Computed values

Mo2TeSe3 (space group P3m1) by optB86b-vdW → formation energy -0.56 eV/atom
anatase TiO2 (space group I4_1/amd, No. 141), external pressure of 4.5 GPa by GGA-PBEsol (remark: without LO-TO splitting) → highest zone-center phonon 638 cm-1 [observed: TiO2 (anatase, I41/amd) at ambient pressure: highest zone-centre phonon 639 cm⁻¹ (powder, Raman)]